Simulation summary

[HSE06 hybrid DFT] ZnPb3O4 (P213): calculated Eg^dir = 3.05 eV, calculated band gap in the presence of spin-orbit coupling = 2.96 eV, calculated density = 7.07 g/cm3, signed distance to the hull of all other phases (positive above) = 109 meV/atom
[GW (G₀W₀@r2SCAN)] Th(NO3)2(OH)2·2H2O (C2/c): calculated Eg^dir = 7.38 eV, quasiparticle renormalization factor Z at the VBM = 0.79, QP weight at the CBM = 0.81, calculated band gap in the presence of spin-orbit coupling = 7.37 eV, calculated direct band gap with SOC = 7.37 eV
[HSE06 hybrid DFT] Cd2Rb2Te2S (C2/m): calculated Eg^dir = 2.44 eV, calculated band gap in the presence of spin-orbit coupling = 2.25 eV, calculated direct band gap with SOC = 2.25 eV
[HSE06 hybrid DFT] AlF3 (Fd-3m): calculated Eg^dir = 10.77 eV; vs experiment: AlF3 (R-3c): band gap = 11.0 eV (approximate value)
[r2SCANh] strontium acetylide-II: calculated Eg^dir = 3.61 eV, calculated density = 3.21 g/cm3, signed distance to the hull of all other phases (positive above) = -6 meV/atom; vs experiment: SrC2 (I4/mmm): density = 3.19 g/cm³ (pycnometry)
[r2SCAN meta-GGA] ordered Mg0.2Zn0.8O (P3m1): calculated Eg^dir = 1.46 eV; vs experiment: Mg0.2Zn0.8O (alloy, Fm-3m): smallest direct gap = 4.73 eV (film, abstract says band gap)
[HSE06 hybrid DFT] TaCaCsS4 (P21/m): calculated Eg^dir = 3.49 eV, calculated band gap in the presence of spin-orbit coupling = 3.42 eV, calculated direct band gap with SOC = 3.49 eV
[HSE06 hybrid DFT] K3Rh3NpS8 (R-3m): calculated Eg^dir = 2.03 eV
[HSE06 hybrid DFT] Y2OTe2 (Ibam): calculated Eg^dir = 1.52 eV, calculated band gap in the presence of spin-orbit coupling = 0.36 eV, calculated direct band gap with SOC = 1.44 eV
[HSE06 hybrid DFT] LaPO4 (lanthanum(III) phosphate) (P21/c), on the r2SCAN structure: calculated Eg^dir = 7.60 eV; vs experiment: band gap = 8.7 eV
[HSE06 hybrid DFT] PbFCl-type praseodymium oxide chloride (remark: 4f levels left out): calculated Eg^dir = 5.92 eV
[HSE06 hybrid DFT] Ag2V3TeS6 (Amm2): calculated Eg^dir = 0.66 eV